Computed values

SO3 (space group P2_1/c) (under biaxial strain of +2% in the (001) plane) was studied in PET-OMat-S+D3(BJ) (machine-learned potential), where its volume equals 14.0 Å³/atom. As measured, unstrained SO3 (P21/c) has a volume of 13.78 Å³/atom (diffraction).
Within r²SCAN+rVV10, Zr2Te3 (space group C2/c) is found to have a volume of 28.1 Å³/atom.
Within r²SCAN, NiTa8C4S8 (space group R-3m) is found to have a volume of 15.3 Å³/atom.
Ga2CaSi2As4 (space group R-3m) was studied in r²SCAN+rVV10, where its volume equals 22.7 Å³/atom.
RbAuSe (space group Cmcm) was studied in PET-OMAD-S+D3(BJ) (machine-learned potential), where its volume equals 28.6 Å³/atom. When it is measured, the volume is 31.76 Å³/atom (diffraction).
Within r²SCAN, Rb2TlKH4 (space group Cmmm) is found to have a volume of 23.7 Å³/atom.
Sc5SiSeS3 (space group Cm) was studied in HSE, where its volume equals 18.6 Å³/atom.
MgKRbH4 (space group I4mm) (10 GPa) was studied in r²SCAN+D3(BJ), where its volume equals 12.5 Å³/atom.